copper oxysulfate in C2/m by PET-OMat (a learned potential that was trained on PBE), at its own relaxed structure and not DFT's → mean atomic volume 12.5 Å3/atom [observed: volume = 11.94 Å³/atom (diffraction)]
MnPtNiGa in F-43m, under an applied pressure of 4 GPa by GGA-PBEsol → mean atomic volume 12.9 Å3/atom
AgGaSn2 in P4/mmm by r²SCAN → mean atomic volume 22.3 Å3/atom
HoTa3O9 in P21/m by r2SCANh → mean atomic volume 12.2 Å3/atom